Calculated properties

DFT-r2SCAN predicts that Fe6GaB2 (#71) has a d(log moment)/d(log volume) of 0.76.
r2SCAN+U+rVV10 predicts that TlCrSn2Cl8 (#2) has a magnetisation μ0M of 0.11 T.
DFT-HSE06 gives Pb3SnS2Se2 (Pmm2) a heat of formation of -0.52 eV per atom.
PET-OMat-S (machine-learned potential) gives Hf3Co4Ga (#123) a lowest optical phonon frequency at Γ (imaginary shown as negative) of 77.53 cm-1.
DFT-PBEsol predicts that Th3PaC4 (#12) has a shear modulus of elasticity of 77 GPa and a modulus of elasticity of 196 GPa.
r2SCAN with HSE06 band edges predicts that vanadium substituting for magnesium in CaMgP2O7 (#2) (remark: further charges may be stable) has a zero-phonon line for electron capture in charge state +1 of 3.84 eV, a reorganisation energy λ for electron capture by a centre of charge +1 of 1.28 eV, an avg. phonon energy (e⁻ capture at q = +1) of 86 meV, a lower bound on the HR factor for electron capture at charge +1 of 14.9, a classical ΔEb for nonradiative electron capture at charge +1 of 1.28 eV and a vertical emission energy for radiative electron capture by the +1 state of 2.56 eV.
As measured, GaTe (P63/mmc) has a smallest direct gap of 1.45 eV (film, optical transmission). HISS gives a two-dimensional crystal of GaTe (#166) (1L nanosheet) a calculated lowest direct band-gap energy E_dir of 2.804 eV.
DFT-r2SCAN predicts that MnNi4Cu (#11) has an electric field gradient Vzz at Mn of 0.74 ×10²¹ V/m², an asymmetry parameter of the electric field gradient at Mn of 0.70, an absolute value of the nuclear quadrupole coupling constant of manganese of 5.90 MHz, a highest-frequency Mn NQR line of 1.64 MHz, an electric field gradient Vzz at Cu of 1.12 ×10²¹ V/m² and an asymmetry parameter of the electric field gradient at Cu of 0.98.